{"compound": "Na2BiIO6", "space_group": "P21/c", "method": "r2SCAN", "cell volume per atom [Å^3/atom]": 13.1}
{"compound": "Hf2CrB2", "space_group": "P4/mbm", "method": "r2SCAN+SOC", "chromium orbital moment m_orb for S ∥ c [Bohr magnetons]": -0.055, "Cr orbital magnetic moment (spin quantization axis along [110]) [Bohr magnetons]": -0.069}
{"compound": "K2AuPO4", "space_group": "P2_1/m, No. 11", "system": "absolute temperature 300 K", "method": "r2SCAN", "cubic-to-harmonic force ratio in percent at classical thermal displacements": 16}
{"compound": "β-Li2TiO3", "system": "(101)-oriented surface, Li2TiO3-terminated, with Li2TiO3 beneath", "method": "r2SCAN", "theoretical surface band gap [eV]": 3.32}
{"compound": "MgCdTe2", "space_group": "Pmc2_1, No. 26", "system": "hole transport", "method": "r2SCAN+SOC", "thermopower S with 1e+18 carriers/cm³ at 300 K [μV/K]": 505, "thermopower S with 1e+19 carriers/cm³ at 300 K [μV/K]": 313, "thermopower S with 1e+20 carriers/cm³ at 300 K [μV/K]": 145, "thermopower S with 1e+21 carriers/cm³ at 300 K [μV/K]": 38}
{"compound": "corundum-type Ga2O3", "system": "Hf replacing Ga (HfGa), dopant: Hf, 25%", "method": "r2SCAN", "a-axis lattice constant [angstrom]": 5.131, "c-axis lattice parameter [angstrom]": 14.64, "mean distance between the dopant and its 6 nearest neighbours [angstrom]": 2.129, "change in average atomic volume [%]": 15.46}
{"compound": "Sr3Fe2O5", "space_group": "Cmmm, No. 65", "method": "r2SCAN+U", "maximum sphere-projected spin moment [Bohr magnetons]": 3.37, "experimental value": "Sr3Fe2O5 (Immm): ordered moment = 2.76 μB (for Fe, at 1.4 K, by neutron diffraction, on a powder)"}
{"compound": "Y3Ru3Zn", "space_group": "Cmcm, No. 63", "method": "r2SCAN", "single-crystal elastic constant C44 [GPa]": 17.9, "single-crystal elastic constant C55 [GPa]": 39.0, "single-crystal elastic constant C66 [GPa]": 41.1}
{"compound": "RbZn(HSeO3)2Cl", "space_group": "P2/c", "system": "N on O's site, site 4g at 0.25 0.45 0.12", "method": "r2SCAN with HSE06 band edges", "unpaired-electron count n_unp at a net charge of +1": 2, "unpaired-electron count n_unp at a net charge of 0": 1, "unpaired-electron count n_unp at a net charge of -1": 0.00}
{"compound": "YbCoGe2", "space_group": "Cmcm, No. 63", "method": "r2SCAN", "vibrational Helmholtz energy A_vib at 50 K [meV per atom]": 28, "vibrational Helmholtz energy A_vib at 100 K [meV per atom]": 23, "vibrational Helmholtz energy A_vib at 200 K [meV per atom]": 0.0, "vibrational Helmholtz energy A_vib at 298 K [meV per atom]": -33, "vibrational Helmholtz energy A_vib at 600 K [meV per atom]": -178, "vibrational Helmholtz energy A_vib at 1000 K [meV per atom]": -430}
{"compound": "Sc6FeCo", "space_group": "I4/mmm, No. 139", "method": "r2SCAN+SOC", "cobalt orbital moment m_orb for S ∥ c [Bohr magnetons]": 0.044, "cobalt orbital moment m_orb for S ∥ a [Bohr magnetons]": 0.046}
{"compound": "KTa(PO4)2", "space_group": "P-3", "method": "r2SCAN+SOC", "hole-band spin splitting [meV]": 0.00, "valence-band spin-splitting coefficient α [eV Å]": 0.00, "conduction-band spin splitting Δc [meV]": 0.00, "spin-splitting strength α in the conduction band [eV Å]": 0.00}
{"compound": "BaSbF5", "space_group": "Pbcm, No. 57", "system": "(010)-oriented surface, terminated by 2 F, with Sb beneath, from the bulk band edges", "method": "HSE06", "E_vac − E_VBM [eV]": 7.78}
{"compound": "HfRhPtAl", "space_group": "I-4m2, No. 119", "method": "PBEsol", "minimum optical phonon frequency ω_min at the Γ point (imaginary modes negative) [cm-1]": 109.5}
{"compound": "C14H14CdN2O5", "space_group": "P-1, No. 2", "method": "r2SCAN+SOC", "hole-band spin splitting [meV]": 0.00, "valence-band spin-splitting coefficient α [eV Å]": 0.00, "conduction-band spin splitting Δc [meV]": 0.00, "spin-splitting strength α in the conduction band [eV Å]": 0.00}
{"compound": "La3Ni2O7", "space_group": "I4/mmm, No. 139", "method": "PBEsol", "remark": "doubtful", "cell volume per atom [Å^3/atom]": 12.0, "experimental value": "La3Ni2O7 (Cmcm): volume = 12.56 Å³/atom (diffraction)"}
{"compound": "PbZrO3/SrHf0.5Ge0.5O3 on PrScO3(001)", "method": "a dielectric-dependent hybrid+SOC", "valence band offset of PbZrO3 with respect to SrHf0.5Ge0.5O3 [eV]": 1.186, "theoretical band gap Eg of PbZrO3 [eV]": 3.365, "theoretical band gap Eg of SrHf0.5Ge0.5O3 [eV]": 6.734}
{"compound": "amorphous Se-Te-Ge-As (29 at.% Te, 22 at.% Ge and 20 at.% As, balance Se)", "method": "r2SCAN with HSE06's shift", "remark": "a learned potential made the glass", "RI at 1550 nm": 3.341}
{"compound": "Cs2MnCl6", "space_group": "Fm-3m, No. 225", "method": "PBEsol", "largest single-site spin moment (m_max) [Bohr magnetons]": 2.783}
{"compound": "TiNb3Mo", "space_group": "Cm", "method": "r2SCAN", "Mo NQCC (absolute value) [MHz]": 1.32, "highest zero-field quadrupole resonance frequency of the Mo nuclei [MHz]": 0.369}
{"compound": "Cs3RbTl2H6", "space_group": "P-3m1", "method": "r2SCAN+rVV10 shifted to the HSE06 gap", "theoretical absorption onset energy minus bandgap [eV]": 0.46, "direct optical absorption onset E_onset at 10 μm⁻¹ [eV]": 2.84, "direct-transition absorption coefficient α(589 nm) [per μm]": 0.00, "ideal solar cell efficiency for a 0.5 μm thick absorber with direct absorption only [%]": 9.3}
{"compound": "orthorhombic tetraindium tritelluride (010)/monoclinic lithium orthotantalate (001) heterointerface", "method": "r2SCAN+rVV10 with HSE06 band edges", "valence band offset of In4Te3 with respect to Li3TaO4 [eV]": 4.37, "conduction band offset of In4Te3 with respect to Li3TaO4 [eV]": -1.32}
{"compound": "MgCoNi", "space_group": "Imma, No. 74", "method": "r2SCAN", "cell volume per atom [Å^3/atom]": 13.2}
{"compound": "Mg2HgMnTe4", "space_group": "P3m1, No. 156", "method": "WC", "remark": "not the ground state", "harmonic average of the effective mass of holes over crystal directions [m_e]": 0.233, "largest single-site spin moment (m_max) [Bohr magnetons]": 4.173}
{"compound": "Ra5HO4", "space_group": "C2/m, No. 12", "method": "r2SCAN", "unscreened free-carrier plasma energy ħω_p [eV]": 2.53, "minimum Drude plasma frequency over polarization directions [eV]": 2.29, "lowest plasmon frequency [eV]": 1.50, "width of the transparent region above the plasmon frequency [eV]": 2.07, "solar absorptance of an opaque sample [%]": 72, "luminous transmittance T_lum for a 10 nm thin film [%]": 96}
{"compound": "RbAuPSeS2", "space_group": "C2/m", "method": "r2SCAN+SOC", "hole-band spin splitting [meV]": 0.00, "valence-band spin-splitting coefficient α [eV Å]": 0.00, "conduction-band spin splitting Δc [meV]": 0.00, "spin-splitting strength α in the conduction band [eV Å]": 0.00}
{"compound": "Ca4P6N12S", "space_group": "I-43m, No. 217", "system": "absolute temperature 300 K", "method": "r2SCAN", "κL [W/(m·K)]": 4.6, "lattice thermal conductivity without isotope scattering [W/(m·K)]": 4.8, "lattice contribution to the thermal conductivity with 100 nm grains [W/(m·K)]": 3.8, "lattice thermal diffusivity [mm²/s]": 2.5, "heat capacity at constant volume (Cv) [MJ/(m³ K)]": 1.82, "Cv-weighted anharmonic phonon linewidth as % of frequency": 1.6}
{"compound": "V7Ni6", "space_group": "R-3m, No. 166", "method": "r2SCAN", "unscreened plasma frequency [eV]": 1.53, "rms Fermi velocity ⟨v_F²⟩^(1/2) [×10⁵ m/s]": 1.03, "λ × ρ0 [×10⁻¹⁶ Ω m²]": 23.9, "lowest Drude plasma frequency [eV]": 1.39, "largest principal value of ωp [eV]": 1.59, "ρλ along the most favorable axis [×10⁻¹⁶ Ω m²]": 22.2}
{"compound": "TaNb2Fe5B2", "space_group": "P4/mbm, No. 127", "method": "r2SCAN", "magnetic moment [μB per atom]": 0.04}
{"compound": "V2O3(SeO3)2", "space_group": "P2_1/c, No. 14", "system": "W replacing vanadium (W_V), on the 4e position, fractional coordinates 0.04, 0.17, 0.43", "method": "r2SCAN+rVV10 with HSE06 band edges", "remark": "further charges may be stable", "(0/+) level relative to the valence band maximum [eV]": 2.42, "(0/+) level's depth below the conduction band minimum [eV]": 0.89}
{"compound": "La2Pt3Si", "space_group": "Pmm2, No. 25", "method": "r2SCAN", "silicon electric field gradient (Vzz) [×10²¹ V/m²]": 4.37, "silicon electric field gradient (EFG) asymmetry parameter": 0.16}
{"compound": "In2Ta3Se6", "space_group": "P-6m2, No. 187", "method": "r2SCAN+rVV10", "unscreened plasma frequency [eV]": 1.87, "rms Fermi velocity ⟨v_F²⟩^(1/2) [×10⁵ m/s]": 3.23, "λ × ρ0 [×10⁻¹⁶ Ω m²]": 47.7, "lowest Drude plasma frequency [eV]": 1.25, "largest principal value of ωp [eV]": 2.11, "ρλ along the most favorable axis [×10⁻¹⁶ Ω m²]": 37.6}